We ran r²SCAN+U on triclinic W3CrLi4O12 (space group P1) and found that its field gradient Vzz (Cr) is 1.43 ×10²¹ V/m², its field gradient's asymmetry (Cr) is 0.31, its quadrupole coupling size (Cr) is 5.19 MHz and its highest NQR line (Cr) is 2.64 MHz.
We ran r²SCAN+rVV10 on monoclinic RbCs2BAs2 (space group C2/c) and found that its field gradient Vzz (As) is -3.18 ×10²¹ V/m², its field gradient's asymmetry (As) is 0.73, its quadrupole coupling size (As) is 23.9 MHz and its highest NQR line (As) is 13.0 MHz.
We ran r²SCAN on cubic BaSnO3 (space group Pm-3m) and found that its field gradient Vzz (Ba) is 0.00 ×10²¹ V/m², its field gradient Vzz (Sn) is 0.00 ×10²¹ V/m², its field gradient Vzz (O) is 10.5 ×10²¹ V/m², its field gradient's asymmetry (O) is 0.00, its quadrupole coupling size (O) is 6.52 MHz and its highest NQR line (O) is 1.96 MHz. Experiment gives it a quadrupole coupling of 6.1 MHz (for O, for ¹⁷O, by nuclear magnetic resonance).
We ran r²SCAN on tetragonal Al2NbHf (space group P4/mmm) and found that its field gradient Vzz (Hf) is 13.4 ×10²¹ V/m², its field gradient's asymmetry (Hf) is 0.00, its quadrupole coupling size (Hf) is 1089 MHz, its highest NQR line (Hf) is 233 MHz, its field gradient Vzz (Nb) is 4.94 ×10²¹ V/m² and its field gradient's asymmetry (Nb) is 0.00.
When ZrTaC2 (space group P4/mmm) is calculated with r²SCAN, the field gradient Vzz (Zr) is 1.04 ×10²¹ V/m², the field gradient's asymmetry (Zr) is 0.00, the quadrupole coupling size (Zr) is 4.42 MHz, the highest NQR line (Zr) is 1.33 MHz, the field gradient Vzz (Ta) is -7.61 ×10²¹ V/m² and the field gradient's asymmetry (Ta) is 0.00.
When monoclinic HgAgTlTe2 (space group C2/m) is calculated with r²SCAN+rVV10, the field gradient Vzz (Tl) is -2.60 ×10²¹ V/m², the field gradient Vzz (Ag) is 16.1 ×10²¹ V/m² and the field gradient's asymmetry (Ag) is 0.18.
When hexagonal In3CuPd2Mg3 (space group P-62m) is calculated with r²SCAN, the field gradient Vzz (In) is 8.43 ×10²¹ V/m², the field gradient's asymmetry (In) is 0.40, the quadrupole coupling size (In) is 157 MHz and the highest NQR line (In) is 25.9 MHz.
When AgMoO2(AsO4) (space group P212121) is calculated with r²SCAN, the field gradient Vzz (Ag) is -5.93 ×10²¹ V/m², the field gradient's asymmetry (Ag) is 0.40, the field gradient Vzz (Mo) is -7.47 ×10²¹ V/m², the field gradient's asymmetry (Mo) is 0.70, the quadrupole coupling size (Mo) is 3.98 MHz and the highest NQR line (Mo) is 1.10 MHz.
We ran r²SCAN+rVV10 on tetragonal TiLi2Rb2Se4 (space group P4_2/mcm) and found that its field gradient Vzz (Rb) is -0.50 ×10²¹ V/m², its field gradient's asymmetry (Rb) is 0.82, its quadrupole coupling size (Rb) is 1.62 MHz, its highest NQR line (Rb) is 0.896 MHz, its field gradient Vzz (Li) is 0.052 ×10²¹ V/m² and its field gradient's asymmetry (Li) is 0.67.
We ran r²SCAN on TaRhPd (space group Cmcm) and found that its field gradient Vzz (Pd) is 7.85 ×10²¹ V/m², its field gradient's asymmetry (Pd) is 0.31, its quadrupole coupling size (Pd) is 125 MHz and its highest NQR line (Pd) is 36.9 MHz.
When orthorhombic CuLa2RbSe3S (space group Cmcm) is calculated with r²SCAN+rVV10, the field gradient Vzz (Rb) is -1.46 ×10²¹ V/m², the field gradient's asymmetry (Rb) is 0.23, the quadrupole coupling size (Rb) is 4.71 MHz, the highest NQR line (Rb) is 2.37 MHz, the field gradient Vzz (La) is -1.72 ×10²¹ V/m² and the field gradient's asymmetry (La) is 0.86.
We ran r²SCAN on orthorhombic Zn6Ir5Mg (space group Immm) and found that its field gradient Vzz (Mg) is 1.02 ×10²¹ V/m², its field gradient's asymmetry (Mg) is 0.46, its quadrupole coupling size (Mg) is 4.93 MHz and its highest NQR line (Mg) is 1.43 MHz.